Computed values

Pd2Ag5Al (Pbam, orthorhombic) by r2SCAN => L* 86, a* value 3, CIELAB yellow-blue coordinate b* 15, chroma C* 15
CaMgSi (Pnma) by HSE06 => calculated E_gap 0.29 eV; vs expt.: band gap 0.26 eV (photoemission)
Co3NiGa4 (P4/mmm) by r2SCAN => K0 180 GPa
La2RuRh3Ge4 (P-4m2, tetragonal) by r2SCAN => imaginary dielectric function ε2 (interband only) at 0.5 eV 34, imaginary dielectric function ε2 (interband only) at 0.75 eV 26, imaginary dielectric function ε2 (interband only) at 1 eV 21, imaginary dielectric function ε2 (interband only) at 1.25 eV 18, imaginary dielectric function ε2 (interband only) at 1.5 eV 18, imaginary dielectric function ε2 (interband only) at 2 eV 15
Y2NS (R-3m, rhombohedral) by r2SCAN => E_f -2.10 eV atom⁻¹
YAl4N5 (Pca21, orthorhombic) by r²SCAN+rVV10 => V/N 11.4 Å3/atom
MnSb4S7 (C2/m, monoclinic) by r²SCAN+rVV10 (remark: has imaginary modes) => most negative phonon frequency -77 cm-1, maximum phonon frequency 333 cm-1, highest zone-center longitudinal optical phonon frequency 333 cm-1
Sn5O6 (P21/c), (100) surface, ending in Sn over O, O, Sn and O and, on the other side, ending in Sn over O and O by r²SCAN+rVV10 => surface energy γ̄ (mean of top and bottom surfaces) 0.22 J m-2, energy per unit area to cleave the crystal 27.0 meV Å⁻², average tensile surface stress (τ11 + τ22)/2 -0.1 N/m
Hf2TaNbGe2 (Immm, orthorhombic) by LDA => mean density of states in a window of roughly ±0.4 eV centred on EF 0.490 states/eV per atom
Sr2Cu3ZnSn4 (P-4m2) by r2SCAN => 400–700 nm absorption cross section per volume of a sphere in water in the small-particle limit 18 μm²/μm³, 700–1350 nm absorption cross section per volume of a sphere in water in the small-particle limit 8.5 μm²/μm³
Ag2BeGeO4 (I-4, tetragonal) by r2SCAN => electron polaron coupling constant α 1.34, e⁻ polaron binding energy 70 meV, polaron effective mass m*p (electron) 0.42 m₀, dimensionless Fröhlich hole–phonon coupling constant 5.19, binding energy of the hole polaron 280 meV, average longitudinal optical (LO) phonon energy 51 meV
La5Au3Al17 (I4mm, tetragonal) by r2SCAN => electron occupation of the 3p subshell per aluminum atom 2.2, occupied Al 3p band center relative to the Fermi level -3.35 eV
Y2Sc2Ge2C (I4/mmm, tetragonal) by r2SCAN => V/N 20.8 Å3/atom
Sr2CaAg (Cmcm) by r2SCAN => cohesive energy 2.28 eV atom⁻¹, crystallographic density Dx 3.36 g/cc
KN3 (R-3m, rhombohedral) by PBEsol => V/N 20.2 Å3/atom; vs expt.: KN3 (I4/mcm): volume 16.62 Å³/atom (diffraction)
LaPtIn2 (Cmcm) by r2SCAN => imaginary dielectric function ε2 (interband only) at 0.5 eV 53, imaginary dielectric function ε2 (interband only) at 0.75 eV 34, imaginary dielectric function ε2 (interband only) at 1 eV 22, imaginary dielectric function ε2 (interband only) at 1.25 eV 17, imaginary dielectric function ε2 (interband only) at 1.5 eV 17, imaginary dielectric function ε2 (interband only) at 2 eV 16
wurtzite BP (P63mc) by PET-OMat-S+D3(BJ) (machine-learned potential) => Tr(κL)/3 at 300 K 432.3 W m⁻¹ K⁻¹, basal-plane (⊥ c) lattice thermal conductivity at T = 300 K 459.1 W m⁻¹ K⁻¹, κL along the c axis at 300 K 378.6 W m⁻¹ K⁻¹, directionally averaged lattice thermal conductivity at 300 K without isotope scattering 475.0 W m⁻¹ K⁻¹; vs expt.: BP (F-43m): thermal conductivity 490 W/(m K); BP (zincblende, F-43m): thermal conductivity 4.6 W/(cm K)
Ba3MgAg2 (P4/mmm) by PBEsol => softest optical mode frequency at q = 0 (negative if unstable) 40.33 cm-1
MnNiP (P21/m) by r2SCAN => NN Ni–P separation 2.22 angstrom, NN Mn–P separation 2.39 angstrom
Cs2AgAsSe4 (P-1, triclinic) by r²SCAN+rVV10 => mean Bader effective charge QB of Cs 0.80 e, mean Bader effective charge QB of Ag 0.30 e, mean Bader effective charge QB of As 0.66 e, mean Bader effective charge QB of Se -0.64 e
Sr3In2As4 (C2/c) by r²SCAN+rVV10 shifted to the HSE06 gap => n at 589 nm along the indicatrix axis 33° from the crystallographic c axis 3.53, refractive index at 589 nm in a direction 32° from the a axis 3.80, refractive index n along [010] at λ = 589 nm 3.81
Ag5Cu2F12 (C2/m, monoclinic) by r2SCAN => V/N 13.6 Å3/atom
Sr3In5 (Cmcm, orthorhombic) by r2SCAN => EPC constant λ 0.23, proportion of the total e-ph coupling strength λ carried by the three lowest-lying branches 9 %, Tc 0.00 K, anisotropic Tc 0.00 K, phonon-enhanced Sommerfeld coefficient 6.7 mJ/(K² mol of formula units), N_↑(EF) + N_↓(EF) 0.29 per eV per atom
PtV2S6 (C2/m, monoclinic) by r²SCAN+rVV10 => NN V–S separation 2.30 angstrom, NN Pt–S separation 2.37 angstrom